When monoclinic copper germanium sulfide is calculated with r²SCANh, the computed band gap is 1.2 eV. Experiment gives it a band gap of 1.59 eV (exciton photoluminescence).
We ran RPBE on ScGaN2 (R-3m) (+0.5% biaxial strain in the (0001) plane) and found that its computed band gap is 1.5 eV.
We ran HSE06 on Zn5TeSe4 (I-4m2) and found that its computed band gap is 2.1 eV.
We ran PBE on GaBNP (P3m1) (+3.6% biaxial strain in the (0001) plane, other dimensions held) and found that its computed band gap is 0.2 eV.